DFT results

r2SCAN run on B2 RuGa (space group Pm3̄m, cubic) finished: resistivity ρ at 300 K = 10.6 μΩ cm
PBEsol run on AlB2-type scandium diboride, -1.6% biaxial strain in the (10-10) plane finished: resistivity ρ at 300 K = 7.1 μΩ cm; vs measured: unstrained ScB2 (P6/mmm): resistivity = 55 μΩ cm (293 K, approximate, read from a figure)
PBEsol run on bcc rubidium, +2.4% biaxial strain in the (111) plane finished: resistivity ρ at 300 K = 16.8 μΩ cm; vs measured: unstrained Rb (bcc, Im-3m): resistivity = 12.5 μΩ cm (293.15 K)
PBEsol run on SrZn₅ (space group P6/mmm, hexagonal), on the lattice of SrAg5 finished: resistivity ρ at 300 K = 32.6 μΩ cm
r2SCAN run on CsCl-type LuHg (space group Pm3̄m, cubic) finished: resistivity ρ at 300 K = 20.2 μΩ cm
PBEsol run on TiMo₃ (space group Cmmm, orthorhombic) finished: resistivity ρ at 300 K = 12.4 μΩ cm
PBEsol run on fcc elemental silver finished: resistivity ρ at 300 K = 1.6 μΩ cm; vs measured: resistivity = 1.62 μΩ cm (fcc, 293 K)
r2SCAN run on Pt2Si (space group I4/mmm) finished: resistivity ρ at 300 K = 4.2 μΩ cm; vs measured: Pt2Si (I4/mmm): resistivity = 35.2 μΩ cm (film, 295 K, four-point probe)
r2SCAN run on BaSnH (space group Cmcm, orthorhombic) finished: resistivity ρ at 300 K = 65.9 μΩ cm
PBEsol run on CuAl (space group P3m1, trigonal) finished: resistivity ρ at 300 K = 8.0 μΩ cm; vs measured: CuAl (body-centered orthorhombic): resistivity = 11.4 μΩ cm
r2SCAN run on RbZn2Sb2 (space group I4/mmm) finished: resistivity ρ at 300 K = 35.5 μΩ cm
PBEsol run on cobalt monogermanide (space group P6̄2m, hexagonal) finished: resistivity ρ at 300 K = 6.2 μΩ cm; vs measured: CoGe (P213): resistivity = 120 μΩ cm (300 K)